Within r2SCAN+rVV10 shifted to the HSE06 gap, vacancy-ordered double perovskite Rb2TeCl6 [Fm-3m] is found to have a static refractive index n(0) of 2.00, a high-frequency dielectric constant ε_∞ of 3.99, an index of refraction at 589 nm of 2.10, an Abbe no. of 11, an optical absorption edge at 1 μm⁻¹ (direct transitions only) of 3.45 eV and a computed offset of the absorption onset above the band gap of 0.28 eV. When it is measured, the refractive index is 1.867 (powder, at 589 nm, grain immersion in white light).

Within r2SCAN+rVV10 shifted to the HSE06 gap, rhombohedral Cs4La3SmSe8 [R-3m] is found to have a static refractive index n(0) of 2.25, a high-frequency dielectric constant ε_∞ of 5.07, an index of refraction at 589 nm of 2.40, a Δn (long-wavelength limit) of 0.088, an optical birefringence at 589 nm of 0.121 and an Abbe no. of 10.

Within r2SCAN+U shifted to the HSE06 gap, monoclinic BaCoCr2O8 [C2/m] is found to have a static refractive index n(0) of 2.12, a high-frequency dielectric constant ε_∞ of 4.48, an index of refraction at 589 nm of 2.25, a Δn (long-wavelength limit) of 0.059, an optical birefringence at 589 nm of 0.096 and an Abbe no. of 10.

cubic Cs2AgYCl6 [Fm-3m] was studied in r2SCAN+rVV10 shifted to the HSE06 gap, where its static refractive index n(0) equals 1.74, its high-frequency dielectric constant ε_∞ equals 3.02, its index of refraction at 589 nm equals 1.76, its Abbe no. equals 42, its optical absorption edge at 1 μm⁻¹ (direct transitions only) equals 5.71 eV and its computed offset of the absorption onset above the band gap equals 0.30 eV.

K2NiIO6 [C2/m] was studied in r2SCAN shifted to the HSE06 gap, where its static refractive index n(0) equals 1.84, its high-frequency dielectric constant ε_∞ equals 3.37, its index of refraction at 589 nm equals 1.90, its Δn (long-wavelength limit) equals 0.326, its optical birefringence at 589 nm equals 0.389 and its Abbe no. equals 17.

monoclinic LaSbO4 [P21/c] was studied in r2SCAN shifted to the HSE06 gap, where its static refractive index n(0) equals 1.89, its high-frequency dielectric constant ε_∞ equals 3.55, its index of refraction at 589 nm equals 1.91, its Δn (long-wavelength limit) equals 0.035, its optical birefringence at 589 nm equals 0.036 and its Abbe no. equals 44.

RbDyO2 [R-3m] was studied in r2SCAN shifted to the HSE06 gap, where its static refractive index n(0) equals 1.83, its high-frequency dielectric constant ε_∞ equals 3.35, its index of refraction at 589 nm equals 1.86, its Δn (long-wavelength limit) equals 0.062, its optical birefringence at 589 nm equals 0.066 and its Abbe no. equals 42.

Within r2SCAN shifted to the HSE06 gap, Zr2ON2 [P1] is found to have a static refractive index n(0) of 2.57, a high-frequency dielectric constant ε_∞ of 6.59, an index of refraction at 589 nm of 2.70, a Δn (long-wavelength limit) of 0.037, an optical birefringence at 589 nm of 0.048 and an Abbe no. of 16.